[Stillinger-Weber (force field)] Zn3S2Se (Cc): volume = 21.0 Å³/atom
[DFT (r2SCAN)] CaSnP2Se6 (P1): volume = 25.9 Å³/atom
[SevenNet-l3i5 (machine-learned potential)] β-NaN3: volume = 15.2 Å³/atom
[hybrid DFT (HSE06)] TlSbS2 (Cm): volume = 26.8 Å³/atom [experiment: TlSbS2 (P-1): volume 26.66 Å³/atom (diffraction)]
[DFT (PBE)] TiRhAl2 (P4/mmm): volume = 15.0 Å³/atom
[DFT (r2SCAN)] BaSrNi2P2 (P-3m1): volume = 20.9 Å³/atom
[r²SCAN+rVV10] K6AuO2I (Fm-3m): volume = 28.4 Å³/atom
[DFT (PBEsol)] LuAuSn (F-43m): volume = 23.5 Å³/atom [experiment: volume 23.58 Å³/atom (diffraction)]
[DFT (r2SCAN)] NaLiSiO3 (Cc): volume = 11.1 Å³/atom
[r²SCAN+rVV10] hexagonal ZnS: volume = 19.4 Å³/atom [experiment: volume 19.81 Å³/atom (diffraction)]
[PET-MAD-S 1.6 (machine-learned potential)] InSb: volume = 35.0 Å³/atom [experiment: volume 33.85 Å³/atom (diffraction)]
[DFT (r2SCAN)] Li2PtAs2 (P-3m1): volume = 16.7 Å³/atom
[DFT (PBEsol)] TaW3 (Pm-3m): volume = 16.5 Å³/atom
[DFT (PBE)] CoRh2Te4 (C2/m), non-spin-polarized: volume = 21.4 Å³/atom
[DFT (r2SCAN)] BaAg3Sb2 (P-3m1): volume = 26.1 Å³/atom
[r²SCAN+rVV10] CsNbPo3 (P63/mmc): volume = 37.2 Å³/atom
[DFT (r2SCAN)] Sr2CuCoO4 (P42/mcm): volume = 13.7 Å³/atom
[hybrid DFT (HSE06)] SrThO2Te (Cmcm): volume = 22.1 Å³/atom
[r²SCAN+U] CrTiO3 (Cc): volume = 10.2 Å³/atom
[DFT (r2SCAN)] Y2Os5B4 (Fmmm): volume = 13.9 Å³/atom
[DFT (PBE)] quartz (SiO2) (P3121): volume = 13.4 Å³/atom [experiment: volume 12.56 Å³/atom (diffraction)]
[GFN1-xTB (tight binding)] anatase TiO2 (I41/amd), +2% biaxial strain in the (001) plane: volume = 10.3 Å³/atom [experiment: unstrained TiO2 (I41/amd): volume 11.37 Å³/atom (298 K, diffraction)]
[rev-vdW-DF2] 2H-WTe2: volume = 25.7 Å³/atom
[r²SCAN+rVV10] Na2SnBi (P4/mmm): volume = 26.6 Å³/atom
[MACE-MPA-0 (machine-learned potential)] BaCO3 (R3m), +1.5% [0001] uniaxial strain: volume = 16.3 Å³/atom [experiment: unstrained BaCO3 (Pnma): volume 15.19 Å³/atom (diffraction)]
[DFT (PBE)] RuCoAl2 (Fm-3m): volume = 12.6 Å³/atom
[r²SCAN+rVV10] TeO2 (P3121): volume = 15.2 Å³/atom [experiment: TeO2 (P41212): volume 14.70 Å³/atom (diffraction)]
[DFT (r2SCAN)] CaMgAu2 (Fm-3m): volume = 20.7 Å³/atom
[DFT (PBEsol)] ScCu2InO4 (C2/m), +0.75% [001] uniaxial strain: volume = 13.2 Å³/atom
[DFT (r2SCAN)] ScMnCo4 (Cmmm): volume = 13.6 Å³/atom
[DFT (PBEsol)] 3C-SiC, -2.4% [110] uniaxial strain: volume = 10.2 Å³/atom [experiment: unstrained SiC (F-43m): volume 10.35 Å³/atom (diffraction)]
[PET-OMAD-S (machine-learned potential)] cubic K3Sb: volume = 36.8 Å³/atom [experiment: volume 38.29 Å³/atom (diffraction)]